compound, space group, system, functional, remark, result, measured
Li₃SmSb₂, P-3m1, -, r2SCAN, -, average volume per atom 22 Å³/atom, -
Rb₂AgBr₂Cl₂, Pmm2, -, HSE06, -, magnitude of the largest Ag magnetic moment within atomic spheres 0.34 Bohr magnetons; magnitude of the largest Br magnetic moment within atomic spheres 0.14 Bohr magnetons; magnitude of the largest Cl magnetic moment within atomic spheres 0.11 Bohr magnetons, -
ordered Ga₀.₅Al₁.₅O₃, R3, "temperature: 300, grain: 20", Boltzmann equation in r2SCAN, -, "mean κ_lat at T = 300 K obtained by solving the phonon Boltzmann equation with r2SCAN force constants 18.61 W/(m·K); minimum principal component of κph(300 K) from the BTE at the r²SCAN level 18.11 W/(m·K); r2SCAN Boltzmann-transport lattice thermal conductivity anisotropy (highest/lowest direction) at 300 K 1.08; average phonon linewidth-to-frequency ratio at 300 K from the Boltzmann transport equation with r2SCAN 1.01 %; Wigner coherence term as a fraction of the total lattice thermal conductivity at 300 K (r2SCAN, Boltzmann transport) 2.41 %; direction-averaged κL (r2SCAN, 300 K, 20 nm grains) 5.9 W/(m·K)", -
Na2S5, Pnma, holes, HSE06+SOC, -, Seebeck coefficient α for a doping density of 1e+18/cm³ at 300 K 638 uV/K; Seebeck coefficient α for a doping density of 1e+19/cm³ at 300 K 440 uV/K; Seebeck coefficient α for a doping density of 1e+20/cm³ at 300 K 247 uV/K; Seebeck coefficient α for a doping density of 1e+21/cm³ at 300 K 76 uV/K, -
NaCeO(AsO₄), C2/c, -, r2SCAN, -, principal component of the electric field gradient at the arsenic site -1.52 ×10²¹ V/m²; asymmetry parameter η of the As EFG tensor 0.53; magnitude of e²qQ/h at the As site 11.5 MHz; frequency of the uppermost As NQR line 6.00 MHz, -
Ba2In3Ge2, C2/m, -, r2SCAN, -, interband part of Im ε(ω) at a photon energy of 3 eV 12; interband part of Im ε(ω) at a photon energy of 5 eV 4.7, -
Tm₂Te₅, Cmcm, -, r2SCAN+rVV10, -, incompressibility 52 GPa, -
LaCoGe₃, I4mm, under biaxial strain of +2% in the (001) plane, PBEsol, -, D(E) averaged from about 0.2 eV below to about 0.2 eV above EF 0.414 states/eV per atom; E_strain 8.914 meV/atom; ⟨σ∥⟩ (tension positive) 3.838 GPa, -
KLiTiSe₃, C2/c, -, r2SCAN+rVV10, -, specific heat at constant volume at 298 K 0.423 kJ/(kg K), -
Ir₂Ni₄Ga₂C, P4/mmm, -, MACE-MPA-0 (machine-learned potential), -, average volume per atom 12 Å³/atom, -
Sc₆RuIn₂, P-62m, 99Ru Mössbauer parameters, r2SCAN, -, Ru isomer shift δ (vs. Ru metal) 0.23 mm/s; eQV_zz(Ru) 0.87 mm/s; principal component of the electric field gradient at the ruthenium site 11.2 ×10²¹ V/m²; asymmetry parameter η of the Ru EFG tensor 0.00, -
amorphous O₆₆.₆₇Sn₃₃.₃₃, -, "N(O), mean across sites", HSE06, this method failed its lab check; a learned potential made the glass, transition level ε(+/0) measured from the VBM 2.12 eV; transition level ε(+/0) measured down from the CBM 0.19 eV; transition level ε(0/-) measured from the VBM 1.88 eV; transition level ε(0/-) measured down from the CBM 0.42 eV; transition level ε(+/-) measured from the VBM 2.00 eV; transition level ε(+/-) measured down from the CBM 0.31 eV, -
BaAu₂P₄, Fddd, at 300 kelvin, r2SCAN, -, lattice contribution to the thermal conductivity 3.1 W/(m·K); lattice thermal conductivity κ_pure of isotopically pure material 3.1 W/(m·K); lattice thermal conductivity at a grain size of 100 nm 2.7 W/(m·K); lattice thermal diffusivity αL 1.9 mm²/s; isochoric heat capacity per unit volume 1.59 MJ/(m³ K); heat-capacity-weighted anharmonic linewidth (% of frequency) 1.2, -
SrNi3Ge2, P63/mmc, -, r2SCAN, -, maximum phonon energy 35 meV, -
Mg3ZnSi2O8, R-3m, -, rigid-ion Morse (force field), -, lowest Γ-point phonon frequency excluding acoustic modes (imaginary reported as negative) 169.5 cm-1, -
Mg3CdTeS3, R3m, "+1% uniaxial strain along [11-20], other dimensions held", r2SCAN, -, mean nearest-neighbour (NN) spacing 2.531 Å; minimum distance from Mg to its nearest neighbors 2.487 Å; maximum first-shell Mg–neighbour separation r_max 2.726 Å, -
CoIrPt2Si2, P-4m2, -, r2SCAN, -, D(E) averaged from about 0.4 eV below to about 0.4 eV above EF 0.690 states/eV per atom; energy relative to the composition-weighted average of CoPtSi and IrPtSi in their P4/nmm forms -3.716 meV/atom, -
NiIr₃Sb₈, P2/m, -, r2SCAN, -, interband part of Im ε(ω) at a photon energy of 3 eV 25; interband part of Im ε(ω) at a photon energy of 5 eV 11, -
La₃Rh₉Sn₃Si₂, P-62m, -, r2SCAN, -, calculated bandgap 0.0 eV, -
YMgAg₄Al₂, R-3m, -, r2SCAN, -, interband part of Im ε(ω) at a photon energy of 0.5 eV 69; interband part of Im ε(ω) at a photon energy of 0.75 eV 33; interband part of Im ε(ω) at a photon energy of 1 eV 24; interband part of Im ε(ω) at a photon energy of 1.25 eV 20; interband part of Im ε(ω) at a photon energy of 1.5 eV 19; interband part of Im ε(ω) at a photon energy of 2 eV 9.2, -
BaSbO₃, R-3, -, HSE06, -, calculated minimum direct band gap 2.73 eV; calculated band-gap energy (incl. SOC) 1.51 eV; calculated minimum direct band gap with spin-orbit coupling 2.71 eV, "BaSbO3 (breathing-distorted cubic perovskite, Fm-3m): smallest direct gap 2.54 eV (powder, 300 K, diffuse reflectance spectroscopy)"
Tl₂AgSn₃S₈, R3m, -, r2SCAN+rVV10, -, enthalpy of formation -0.4 eV atom⁻¹, -
YPt₂Ag, P4/mmm, -, r2SCAN, -, interband part of Im ε(ω) at a photon energy of 0.5 eV 6.7; interband part of Im ε(ω) at a photon energy of 0.75 eV 12; interband part of Im ε(ω) at a photon energy of 1 eV 25; interband part of Im ε(ω) at a photon energy of 1.25 eV 31; interband part of Im ε(ω) at a photon energy of 1.5 eV 46; interband part of Im ε(ω) at a photon energy of 2 eV 28, -
Ga₃Se₂S, P3m1, under biaxial strain of +1.5% in the (0001) plane, MS2, -, harmonic average of the effective mass of holes over crystal directions 0.406 m_0, -